r2SCAN+rVV10 gives a L10 NbIr(100)/monoclinic La2Si2O7(011) junction a shortest interatomic distance across the interface of 2.09 Å and an interfacial dipole of 3.43 eV. r²SCAN predicts that Ba2Pd6BiP (Pmmn) has a Ba 5d PDOS at E_F (states/eV/Ba atom) of 0.27, a Pd 4d PDOS at E_F (states/eV/Pd atom) of 0.34, a Bi 6s PDOS at E_F (states/eV/Bi atom) of 0.018, a Bi 6p PDOS at E_F (states/eV/Bi atom) of 0.42 and a P 3p PDOS at E_F (states/eV/P atom) of 0.73. HSE06+D3 gives ZnSn2Sb2 (C2) a magnetic moment of 0.00 μ_B/atom. r²SCAN gives Sr3Mg2Au4Ga2 (P-3m1) an electron occupation of the 5d subshell per gold atom of 9.8, a normalized first moment of the occupied Au 5d projected density of states about E_F of -4.87 eV, an electron occupation of the 4s subshell per gallium atom of 1.6, a normalized first moment of the occupied Ga 4s projected density of states about E_F of -6.17 eV, an electron occupation of the 4p subshell per gallium atom of 2.8 and a normalized first moment of the occupied Ga 4p projected density of states about E_F of -2.09 eV. r2SCAN with HSE06 band edges predicts that a F-on-O substitution (F_O) in perovskite BaSnO3 (in the growth that favours it most) (remark: further charges may be stable) has an E_form (E_F at midgap) of -0.83 eV. a learned potential, on a structure that the potential relaxed and DFT didn't gives ZnSc4N3 (P6_3/mmc) an equilibrium volume V_0 from ML force field relaxation only (no DFT relaxation) of 13.50 A^3/atom, an energy of formation ΔE_f from a machine-learned interatomic potential at the geometry optimized with that potential rather than DFT of -1.618 eV/atom and a ΔE_MLIP vs. competing phases (MLIP-relaxed, not DFT-relaxed) of 69 meV atom⁻¹. r2SCAN with spin–orbit coupling gives holes in Sb2SeS2 (Pnma) (remark: The undoped crystal's own electrons and holes change the coefficient by 10 μV/K or more up to 10¹⁸ per cm³ at 600 K and up to 10¹⁹ at 900 K, and the second set's often at heavier doping and lower temperature too. Those values, of which some even have their sign reversed, hang on the gap, and on giving electrons and holes the same relaxation time. r2SCAN usually makes a gap too narrow. HSE06 gives these bands a gap of 0.73 eV) a highest power factor normalised by the relaxation time at 300 K of 11 ×10¹⁰ W/(m K² s), a highest power factor normalised by the relaxation time at 600 K of 30 ×10¹⁰ W/(m K² s) and a highest power factor normalised by the relaxation time at 900 K of 50 ×10¹⁰ W/(m K² s). r²SCAN gives RuRh2Zn (P4/mmm) a DOS(E_F) of 0.57 per eV per atom. r2SCAN+rVV10 gives K2IBr (Pmmn) a distance to the convex hull of 8 meV atom⁻¹, a cohesive energy E_c of 3.02 eV/atom, a density ρ of 3.04 g cm⁻³ and an E_form (SOC) of -1.820 eV/atom. r2SCAN+rVV10 shifted to the HSE06 gap predicts that Rb2USnS4 (P2/m) has a refractive index n (λ → ∞) of 2.38, a high-frequency dielectric constant of 5.67, a 589 nm refractive index of 2.62, a static electronic birefringence of 0.294, a birefringence at 589 nm of 0.503 and a direct-transition absorption onset at α = 1 × 10⁴ cm⁻¹ of 2.42 eV. HSE06 with spin–orbit coupling predicts that p-type transport in α-HfNBr has a thermopower S with 1e+18 carriers/cm³ at 900 K of 607 uV/K, a thermopower S with 1e+19 carriers/cm³ at 900 K of 409 uV/K, a thermopower S with 1e+20 carriers/cm³ at 900 K of 212 uV/K and a thermopower S with 1e+21 carriers/cm³ at 900 K of 70 uV/K. r²SCAN gives CuTi2O5 (C2/c) an elastic tensor component C11 of 255 GPa, an elastic tensor component C12 of 125 GPa, an elastic tensor component C13 of 126 GPa, an elastic tensor component C22 of 280 GPa, an elastic tensor component C23 of 108 GPa and an elastic tensor component C33 of 302 GPa. r²SCAN predicts that V2FePt (P4/mmm) has a λ at the reflectance dip of 550 nm and a dip reflectance of 55 %. r²SCAN gives HgCdGeO4 (Cmcm) an electron mass parallel to the c-axis of 0.18 mₑ, an effective electron mass in the b direction of 0.36 mₑ and an electron m* (∥ a) of 0.37 mₑ. HSE06+D3(BJ) predicts that hexagonal GaTe (P6_3/mmc) (+5.4% shear strain between [11-20] and [1-100]) has a calculated electronic band gap of 0.38 eV. As measured, GaTe (P63/mmc) has a smallest direct gap of 1.45 eV (film, optical transmission). HSE06 predicts that Ga2AlPN2 (P3m1) has a calculated electronic band gap of 0.00 eV. PET-OMat-S+D3(BJ) (machine-learned potential) predicts that a sheet of CaHI (P4/nmm) (3 layers) has a cleavage energy of 0.31 J m⁻². r²SCAN gives HfVO4 (I4_1md) (+1% uniaxial strain along [100]) a DOS near E_F (about ±0.4 eV) of 0.248 states/eV per atom, a spin polarization near E_F of 99.95 %, a largest atomic spin magnetic moment of 1.045 μ_B, a ΔE vs. the undeformed cell of 1.313 meV atom⁻¹ and a uniaxial stress σ (positive in tension) of 4.124 GPa. r²SCAN predicts that hcp Pt (P63/mmc) has a formation energy from the elements of 0.06 eV/atom. HSE06 predicts that C28H26N2O4Ti (C2) has a calculated minimum direct band gap of 2.83 eV and a calculated band gap with SOC of 2.79 eV. r²SCAN gives the YSc2N(11-20) surface (R-3m) (4.9 Å film) a DOS near E_F (about ±0.2 eV) of 1.200 states/eV per atom. r2SCAN+U predicts that BiMoO4 (Pnc2) has an EFG V_zz (Bi) of 4.12 ×10²¹ V/m², an asymmetry parameter η of the Bi EFG tensor of 0.58, a Bi quadrupolar coupling magnitude of 42.0 MHz, a highest Bi NQR frequency of 6.81 MHz, an EFG V_zz (Mo) of -4.35 ×10²¹ V/m² and an asymmetry parameter η of the Mo EFG tensor of 0.82. r²SCAN gives TiAlSi (Cmcm) (on the lattice of TiGaSi) a DOS near E_F (about ±0.2 eV) of 0.490 states/eV per atom, a Drude plasma energy ħω_p averaged over directions of 4.327 eV and a ρ_0λ averaged over transport directions of 13.32 10⁻¹⁶ Ω m². r2SCAN+rVV10 predicts that CsCaNpCl6 (P-31c) has a saturation magnetization of 0.14 T. r2SCAN+rVV10 with HSE06 band edges predicts that a tetragonal TiSb2(110) contact on B1 NaI(100), fit 2 (remark: this method failed a lab check: a barrier's change between two metals on one substrate) has an electron injection barrier of 3.26 eV and a hole injection barrier of 1.20 eV. r²SCAN predicts that Ni3CuGa2 (P-3m1) has a DOS(E_F) of 0.51 per eV per atom. r2SCAN+rVV10 predicts that RbBaAsS4 (P2_1/m) has a calculated electronic band gap of 2.14 eV. r2SCAN+U gives NiScF5 (C2/c) an isochoric specific heat capacity (298 K) of 0.733 J g⁻¹ K⁻¹. HSE06 gives Fe10O11F9 (Pm) a largest sphere-integrated Fe moment magnitude of 3.96 μ_B and a largest sphere-integrated O moment magnitude of 0.14 μ_B. r²SCAN gives SrAu4GaAl8 (P4mm) a Sr 4d PDOS at E_F (states/eV/Sr atom) of 0.33, an Au 5d PDOS at E_F (states/eV/Au atom) of 0.061, a Ga 4s PDOS at E_F (states/eV/Ga atom) of 0.027, a Ga 4p PDOS at E_F (states/eV/Ga atom) of 0.36 and an Al 3p PDOS at E_F (states/eV/Al atom) of 0.31. PBEsol+DMFT gives MnRh2Ga (Fm-3m) a largest paramagnetic-state d-shell local moment at long times of 3.902 μ_B and a largest instantaneous d-electron local moment of 4.019 μ_B. r²SCAN predicts that ErVB4 (Pbam) has a formation energy from the elements of -0.81 eV/atom.